DFT results

calcite CaCO<sub>3</sub> (R-3c), at a pressure of 5 GPa | DFT (PBEsol) | volume: 11.5 Å^3/atom [experiment: CaCO3 (R-3c) at ambient pressure: volume 12.23 Å³/atom (298 K, diffraction)]
cubic Sc<sub>3</sub>Os<sub>2</sub>Si (Fd-3m) | DFT (r2SCAN) | calculated density: 8.41 g/cc | crystal binding energy relative to isolated atoms: 6.07 eV atom⁻¹ | D(E<sub>F</sub>): 0.942 per eV per atom
rhombohedral Li<sub>3</sub>Pd<sub>2</sub>Bi<sub>2</sub> (R3m) | DFT (r2SCAN) | magnetic moment per atom: 0.00 Bohr magnetons per atom
LiBe3B2 (P6/mmm) | DFT (PBE) | ΔE<sub>f</sub>: 0.20 eV atom⁻¹